| Compound | Space group | Case | Functional | Remark | Result | measured |
|---|---|---|---|---|---|---|
| RuSe2(100) covered by PtAs2(100) | - | - | r²SCAN+rVV10 with HSE06 band edges | - | valence offset (film less substrate) 0.884 eV | - |
| La2NbRh4As3 | P-4m2, #115 | - | r2SCAN | - | states at the Fermi level 0.33 per eV per atom | - |
| SrPt3Sn2 | P6/mmm, #191 | - | r2SCAN | - | formation energy -0.67 eV/atom | - |
| AgSbF6 | P42/mcm, #132 | - | r²SCAN shifted to the HSE06 gap | - | refractive index at 589 nm (across c) 1.55; refractive index at 589 nm (along c) 1.54 | - |
| Cd3ZnTe2S2 | Pmm2 | - | DD-r²SCANH+SOC | - | calculated band gap 1.53 eV | - |
| Cs2TlSb2Cl9 | P-3m1 | - | r²SCAN+rVV10 | - | mean Bader charge (Cs) 0.88 e; mean Bader charge (Tl) 0.83 e; mean Bader charge (Sb) 1.67 e; mean Bader charge (Cl) -0.66 e | - |
| BaZrCl6 | C2/c, #15 | - | r²SCAN+rVV10 | - | mean Bader charge (Ba) 1.63 e; mean Bader charge (Zr) 2.44 e; mean Bader charge (Cl) -0.68 e | - |
| HfIn2 | Cmmm, #65 | (010) surface, film 13.5 angstroms in thickness | AM05 | - | work function 3.63 eV | - |
| BaAu2P4 | Fddd | - | r²SCAN's bands fitted to HSE06's (with spin-orbit coupling) | - | band gap of the bands used, in HSE06 with spin-orbit coupling 0.75 eV | - |
| SrCaFe2O5 | Pna21, #33 | - | r²SCAN+U | - | hole mass (along a) 0.40 m_e; hole mass (along b) 0.60 m_e | - |
| P-3m1 Tm2O2S(0001) on Pnma SrTa2O6(101) | - | - | r²SCAN+rVV10 | - | work of separation 0.886 J/m²; shortest distance across 2.19 Å; interface dipole 1.01 eV | - |
| Mg2InBi | Pmmn | (100) surface, 10.5 Å film | PBEsol+D3(BJ) | doubtful: the cell's symmetry or starting geometry may have kept it from a lower structure | density of states within about 0.2 eV of the Fermi level 0.424 states/eV per atom | - |
| Ba3Mg2Au4In2 | P-3m1, #164 | - | r2SCAN | - | mean Bader charge (Ba) 1.27 e; mean Bader charge (Mg) 1.36 e; mean Bader charge (Au) -1.62 e; mean Bader charge (In) -0.04 e | - |
| CrP2 | C2/m, #12 | hole-type charge carriers | HSE06 + spin-orbit coupling | - | Seebeck coefficient at 300 K (doping 1e+18 per cm³) 16 μV/K; Seebeck coefficient at 300 K (doping 1e+19 per cm³) 16 μV/K; Seebeck coefficient at 300 K (doping 1e+20 per cm³) 16 μV/K; Seebeck coefficient at 300 K (doping 1e+21 per cm³) 13 μV/K | - |
| R-Nb2O5 | - | +2.4% axial strain in the [001] direction | PET-OMat-S+D3(BJ) (machine-learned potential) | - | volume 14.7 Å³/atom | unstrained Nb2O5 (C2/m): volume = 14.64 Å³/atom (diffraction) |
| SrBi2F8 | C2/m | - | r2SCAN | - | energy above hull 29 meV/atom; cohesive energy 4.25 eV/atom; density 6.93 g/cm³; formation energy with spin-orbit coupling -2.924 eV/atom | - |
| Zr4CON2 | P2/m | - | r2SCAN | - | interband ε2 (0.5 eV) 87; interband ε2 (0.75 eV) 36; interband ε2 (1 eV) 24; interband ε2 (1.25 eV) 24; interband ε2 (1.5 eV) 17; interband ε2 (2 eV) 8.5 | - |
| Sr2Pd6Bi | C2/m, #12 | - | r2SCAN | - | mean interband ε2 from 800 to 2500 nm 31 | - |
| cubic diamond (C) | - | Ge_C-P_C | HSE06 | shallow levels aren't counted | highest stable charge 1 e; lowest stable charge 0 e | - |
| YP3O9 | P21/m, #11 | - | r2SCAN | - | distance to the next valence band 0.00 eV | - |
| C18H20N2NiO4 | P-1, #2 | - | r²SCAN+rVV10 | - | hole mass (at 4° from a) 2.3 m_e; hole mass (at 4° from the normal to the ac plane) 39 m_e | - |
| ordered AlP0.5As0.5 | P-4m2, #115 | - | PET-OMAD-S+D3(BJ) (machine-learned potential) | without LO-TO splitting | highest zone-center phonon 424 cm-1 | - |
| InSiO3 | P-31m, #162 | - | r²SCAN, harmonic | - | lowest optical phonon at Γ (negative if imaginary) by r2SCAN 133 cm⁻¹; highest phonon at Γ without the LO shift by r2SCAN 822 cm⁻¹; lowest phonon among the waves that double the cell (negative if imaginary) by r2SCAN 36 cm⁻¹; most imaginary phonon (negative, or 0 if there is none) by r2SCAN 0 cm⁻¹; top of the phonon spectrum by r2SCAN 921 cm⁻¹; mean phonon frequency by r2SCAN 462 cm⁻¹ | - |
| Ca3GaN3 | Cmce, #64 | - | r2SCAN | - | electron mass (along c) 0.67 m_e; electron mass (along b) 0.90 m_e; electron mass (along a) 5.4 m_e | - |